DFT results

Calculations on delta-LiAlO2 with DFT (r2SCAN) yield an enthalpy of formation of -2.9 eV/atom. As measured, LiAlO2 (P41212) has a formation enthalpy of -1190 kJ/mol (298 K, Kubaschewski's thermochemical tables).
Calculations on Rb3AuGe4 (Pmmn) (at 300 K) with DFT (r2SCAN) yield a size of cubic forces relative to harmonic forces in per cent for classical thermal motion of 23, a 100 × τ_4ph⁻¹/τ_total⁻¹ for heat-carrying modes of 17 and a percentage of κ_lat carried by phonon coherences of 16.
With r2SCAN with spin–orbit coupling, we obtain for electrons in the conduction band of Li8N2Te (I41md) a S (300 K, doping 1e+18 cm⁻³) of -595 μV K⁻¹, a S (300 K, doping 1e+19 cm⁻³) of -397 μV K⁻¹, a S (300 K, doping 1e+20 cm⁻³) of -206 μV K⁻¹ and a S (300 K, doping 1e+21 cm⁻³) of -63 μV K⁻¹.
With r2SCAN+rVV10, we obtain for ZnF6 (P-1) an occupation n_3d per Zn atom of 9.9, a VBM-referenced center of mass of the occupied Zn 3d partial DOS of -3.60 eV, an occupation n_2p per F atom of 5.2 and a VBM-referenced center of mass of the occupied F 2p partial DOS of -3.76 eV.